{"formula": "LiGaGe-type lithium zinc antimonide", "xc": "DFT-r2SCAN", "conduction-band effective mass [m_e]": 0.21}
{"formula": "AlH3", "sg": "R-3c", "xc": "revPBE+D3(BJ)", "conduction-band effective mass [m_e]": 0.34}
{"formula": "AlGaSe3", "sg": "Cc", "xc": "r2SCAN+rVV10", "conduction-band effective mass [m_e]": 0.32}
{"formula": "BrClInK", "sg": "Amm2", "xc": "r2SCAN+rVV10", "conduction-band effective mass [m_e]": 0.36}
{"formula": "In2SeTe", "sg": "P6_3mc", "xc": "DFT-r2SCAN", "conduction-band effective mass [m_e]": 0.17}
{"formula": "tellurium(IV) oxide", "sg": "P2_1/c", "xc": "DFT-r2SCAN", "conduction-band effective mass [m_e]": 0.66}
{"formula": "corundum-type diindium trisulfide", "xc": "DFT-PBEsol", "conduction-band effective mass [m_e]": 0.07}
{"formula": "NNaOTi", "sg": "Pmmn", "xc": "DFT-r2SCAN", "conduction-band effective mass [m_e]": 0.38}
{"formula": "sphalerite-type cadmium(II) telluride", "case": "ε_biax = -1.2% in the (001) plane", "xc": "DFT-r2SCAN", "conduction-band effective mass [m_e]": 0.09, "measured": "unstrained CdTe (F-43m): electron mass 0.111 m_e"}
{"formula": "GeIn2O6Si", "sg": "C2", "xc": "DFT-r2SCAN", "conduction-band effective mass [m_e]": 3.25}
{"formula": "trimagnesium diantimonide", "sg": "P-3m1", "case": "ε_biax = -3% in the (0001) plane", "xc": "DFT-PBEsol", "remark": "doubtful: the gap is so narrow that the bands may be inverted", "conduction-band effective mass [m_e]": 0.28}
{"formula": "HfSn3Se6S2", "case": "sheet", "xc": "DFT-PBEsol", "remark": "doubtful: the gap is so narrow that the bands may be inverted", "conduction-band effective mass [m_e]": 0.36}
{"formula": "B1 barium monoselenide", "xc": "rSCAN", "conduction-band effective mass [m_e]": 0.42}
{"formula": "CsI4Rb3", "sg": "Pm-3m", "xc": "DFT-PBEsol", "conduction-band effective mass [m_e]": 0.33}
{"formula": "B4 magnesium selenide", "case": "under biaxial strain of +2% in the (0001) plane, other dimensions fixed", "xc": "DFT-PBEsol", "conduction-band effective mass [m_e]": 0.18}
{"formula": "antifluorite dilithium selenide", "xc": "DFT-r2SCAN", "conduction-band effective mass [m_e]": 0.37}
{"formula": "Al5In2N8Sc", "sg": "P2/m", "xc": "DFT (LDA)", "conduction-band effective mass [m_e]": 0.47}
{"formula": "wurtzite zinc monosulfide", "sg": "P6_3mc", "case": "ε_biax = -2% in the (11-20) plane", "xc": "DFT-PBEsol", "conduction-band effective mass [m_e]": 0.18, "measured": "unstrained ZnS (P63mc): electron mass 0.28 m_e (experimental value quoted from Madelung's 1992 compilation)"}
{"formula": "zinc blende cadmium monosulfide", "case": "under biaxial strain of -3.6% in the (001) plane, other dimensions fixed", "xc": "DFT-PBEsol", "conduction-band effective mass [m_e]": 0.12, "measured": "unstrained CdS (hexagonal, P63mc): electron mass 0.21 m_e"}
{"formula": "hexagonal zinc telluride", "sg": "P6_3mc", "case": "under 6 GPa", "xc": "PBEsol+D3(BJ)+SOC", "conduction-band effective mass [m_e]": 0.19, "measured": "ZnTe (F-43m) at ambient pressure: electron mass 0.13 m_e"}
{"formula": "BN", "sg": "F-43m", "xc": "DFT-PBEsol", "conduction-band effective mass [m_e]": 0.38}